Simulation summary

formula & space group & theory & result & measured \\
\hline
TaAlO$_{4}$ & Cmmm & r2SCAN+rVV10 & volume 10 Å³ per atom & TaAlO4 (C2/m): volume 11.73 Å³/atom (diffraction) \\
InAsO$_{4}$ & I-4 & DFT (r2SCAN) & density 3.73 g/cm³; energy above competing phases 133 meV/atom; cohesive energy 4.23 eV/atom & - \\